First-principles data

rock-salt NaBr (Fm-3m, No. 225) was studied in LAK, where its length of lattice vector a equals 5.910 angstrom. When it is measured, a = 5.973 Å (cubic, 298 K, asymmetric X-ray film method). Y$_2$IrPd$_3$ (R-3m, No. 166) (under 8 GPa pressure) was studied in r2SCAN meta-GGA, where its length of lattice vector a equals 5.249 angstrom, its lattice constant c equals 13.21 angstrom, its density ρ equals 10.89 g/cm3, its average nearest-neighbour interatomic distance equals 2.784 angstrom, its shortest center-to-vertex distance in the Ir coordination polyhedron equals 2.673 angstrom and its maximum first-shell Ir–neighbour separation r$_{max}$ equals 2.673 angstrom. OsO$_4$ (C2/c, No. 15) was studied in DFT (PBE), where its length of lattice vector a equals 10.138 angstrom, its length of lattice vector b equals 5.089 angstrom, its lattice constant c equals 9.435 angstrom and its β equals 116.15 degrees. Rh on the Si site (Rh$_{Si}$) in zircon-type ZrSiO$_4$ (with 12.5% rhodium) was studied in HSE06 hybrid DFT, where its length of lattice vector a equals 6.630 angstrom, its lattice constant c equals 6.052 angstrom, its average nearest-neighbor distance at the 4-coordinate dopant site equals 1.840 angstrom and its atomic volume change ΔΩ/Ω$_0$ equals 1.825 %. CaBiO$_3$ (R3, No. 146) (under 5 GPa pressure) was studied in r2SCAN meta-GGA, where its length of lattice vector a equals 5.826 angstrom, its lattice constant c equals 14.41 angstrom, its density ρ equals 6.989 g/cm3, its average nearest-neighbour interatomic distance equals 2.156 angstrom, its shortest center-to-vertex distance in the O coordination polyhedron equals 2.060 angstrom and its maximum first-shell O–neighbour separation r$_{max}$ equals 2.313 angstrom. Within r2SCAN+D3(BJ), CoAsO$_4$ (C2/m, No. 12) (-1.2% isotropic strain within the (100) plane) is found to have a length of lattice vector a of 10.26 angstrom, a length of lattice vector b of 2.790 angstrom, a lattice constant c of 4.781 angstrom, a density ρ of 5.410 g/cm3, an average nearest-neighbour interatomic distance of 1.839 angstrom and a shortest center-to-vertex distance in the As coordination polyhedron of 1.798 angstrom. Within BLYP, GdScS$_3$ (Pnma, No. 62) is found to have a length of lattice vector a of 7.125 angstrom, a length of lattice vector b of 9.754 angstrom and a lattice constant c of 6.574 angstrom. In the lab, it shows a = 7.036, b = 9.457, c = 6.383 Å (diffraction, on the paper's own axes). Within BEEF-vdW, SrMn$_2$As$_2$ (P-3m1, No. 164) is found to have a length of lattice vector a of 4.308 angstrom and a lattice constant c of 7.308 angstrom. As measured, it has a = 4.296, c = 7.3 Å (trigonal CaAl2Si2-type, 300 K, hexagonal setting, powder XRD Rietveld). Sr$_2$Bi$_2$O$_7$ (Imma, No. 74) was studied in HSE06 hybrid DFT, where its length of lattice vector a equals 7.774 angstrom, its length of lattice vector b equals 10.78 angstrom, its lattice constant c equals 7.871 angstrom, its density ρ equals 7.101 g/cm3, its average nearest-neighbour interatomic distance equals 2.140 angstrom and its shortest center-to-vertex distance in the Sr coordination polyhedron equals 2.399 angstrom. Within r2SCAN meta-GGA, Zr3TiO8 (Fmm2) is found to have a length of lattice vector a of 7.133 angstrom, a length of lattice vector b of 7.138 angstrom and a lattice constant c of 10.46 angstrom. Zr$_8$Ge$_2$C$_3$N$_3$ (P-3m1, No. 164) was studied in r2SCAN meta-GGA, where its length of lattice vector a equals 3.307 angstrom and its lattice constant c equals 24.28 angstrom. cubic SiP$_2$ was studied in OFR2, where its length of lattice vector a equals 5.721 angstrom. In experiments on it, a = 5.705 Å (pyrite). Within HSE06 hybrid DFT, chalcopyrite CuAlS$_2$ (I-42d, No. 122) (-0.5% isotropic strain within the (001) plane) is found to have a length of lattice vector a of 5.304 angstrom, a lattice constant c of 10.53 angstrom, a density ρ of 3.468 g/cm3, an average nearest-neighbour interatomic distance of 2.274 angstrom, a shortest center-to-vertex distance in the Cu coordination polyhedron of 2.326 angstrom and a maximum first-shell Cu–neighbour separation r$_{max}$ of 2.326 angstrom. In experiments on unstrained CuAlS2 (I-42d), a = 5.323 Å. In experiments on unstrained CuAlS2 (chalcopyrite, I-42d), the density is 3.47 g/cm³. Fe2Pd6Au (Fmmm) (spins ferromagnetic) was studied in DFT (PBEsol), where its length of lattice vector a equals 3.879 angstrom, its length of lattice vector b equals 11.37 angstrom, its lattice constant c equals 11.64 angstrom, its density ρ equals 12.25 g/cm3 and its average nearest-neighbour interatomic distance equals 2.641 angstrom. Within r2SCAN meta-GGA, Cu$_2$InGaS$_4$ (I-4, No. 82) is found to have a length of lattice vector a of 5.416 angstrom, a lattice constant c of 10.84 angstrom, a density ρ of 4.595 g/cm3 and an average nearest-neighbour interatomic distance of 2.323 angstrom. Within HSE06 hybrid DFT, chalcopyrite CuGaS$_2$ is found to have a length of lattice vector a of 5.365 angstrom, a lattice constant c of 10.53 angstrom, a density ρ of 4.324 g/cm3, an average nearest-neighbour interatomic distance of 2.301 angstrom and a mean nearest-neighbour (NN) distance of sulfur for a coordination number of 4 of 2.309 angstrom. As measured, it has a = 5.35, c = 10.46 Å (chalcopyrite, 298 K) and a density of 4.35 g/cm³ (chalcopyrite). NiTi (P31m, No. 157) (under 8 GPa pressure) was studied in DFT (PBEsol), where its length of lattice vector a equals 7.072 angstrom, its lattice constant c equals 5.187 angstrom, its density ρ equals 7.088 g/cm3, its average nearest-neighbour interatomic distance equals 2.434 angstrom, its shortest center-to-vertex distance in the Ni coordination polyhedron equals 2.399 angstrom and its maximum first-shell Ni–neighbour separation r$_{max}$ equals 2.788 angstrom. Experimentally, NiTi (phase not stated) at ambient pressure has a density of 6.5 g/cm³ (296 K, Nitinol 55, 55 wt% Ni). Within r2SCAN meta-GGA, Y3NiLiCuAl3 (P-62c) (+1.6% biaxial strain in the (0001) plane) is found to have a length of lattice vector a of 7.141 angstrom, a lattice constant c of 8.025 angstrom, a density ρ of 4.468 g/cm3, an average nearest-neighbour interatomic distance of 2.738 angstrom, a shortest center-to-vertex distance in the Cu coordination polyhedron of 2.832 angstrom and a maximum first-shell Cu–neighbour separation r$_{max}$ of 2.955 angstrom. Within HSE06 hybrid DFT, MoWN$_4$ (P-6m2, No. 187) is found to have a length of lattice vector a of 2.893 angstrom, a lattice constant c of 15.45 angstrom, a density ρ of 9.957 g/cm3, an average nearest-neighbour interatomic distance of 1.623 angstrom, a shortest center-to-vertex distance in the W coordination polyhedron of 2.078 angstrom and a maximum first-shell W–neighbour separation r$_{max}$ of 2.080 angstrom. Hf$_2$TiRu (P4/mmm, No. 123) (-1.5% isotropic strain within the (001) plane) was studied in r2SCAN meta-GGA, where its length of lattice vector a equals 3.175 angstrom, its lattice constant c equals 7.139 angstrom, its density ρ equals 11.67 g/cm3, its average nearest-neighbour interatomic distance equals 2.820 angstrom, its shortest center-to-vertex distance in the Hf coordination polyhedron equals 2.770 angstrom and its maximum first-shell Hf–neighbour separation r$_{max}$ equals 3.243 angstrom. Fe on the Ir site (Fe$_{Ir}$) in IrAl$_3$ (P4$_2$/mnm, No. 136) (substitution level 1/8) was studied in r2SCAN meta-GGA, where its length of lattice vector a equals 6.483 angstrom, its lattice constant c equals 6.470 angstrom, its average nearest-neighbor distance at the 9-coordinate dopant site equals 2.440 angstrom and its atomic volume change ΔΩ/Ω$_0$ equals -0.815 %. Pb2CdSe2Te (Cm) was studied in r2SCAN meta-GGA, where its length of lattice vector a equals 7.522 angstrom, its length of lattice vector b equals 4.343 angstrom, its lattice constant c equals 10.62 angstrom, its density ρ equals 7.777 g/cm3, its average nearest-neighbour interatomic distance equals 3.012 angstrom and its mean nearest-neighbour (NN) distance of selenium for a coordination number of 6 equals 3.042 angstrom. Mg$_2$GeSi$_2$O$_8$ (C2/m, No. 12) was studied in r2SCAN meta-GGA, where its length of lattice vector a equals 12.12 angstrom, its length of lattice vector b equals 2.945 angstrom, its lattice constant c equals 9.327 angstrom, its density ρ equals 3.743 g/cm3, its average nearest-neighbour interatomic distance equals 1.709 angstrom and its lattice parameter β (conventional cell) equals 125.5 degrees. Within r2SCAN meta-GGA, Pt on the Ni site (Pt$_{Ni}$) in Ni$_2$GaO$_4$ (I4$_1$/amd, No. 141) (substitution level 1/8) is found to have a length of lattice vector a of 5.842 angstrom, a lattice constant c of 8.286 angstrom, an average nearest-neighbor distance at the 6-coordinate dopant site of 2.010 angstrom and an atomic volume change ΔΩ/Ω$_0$ of 2.909 %.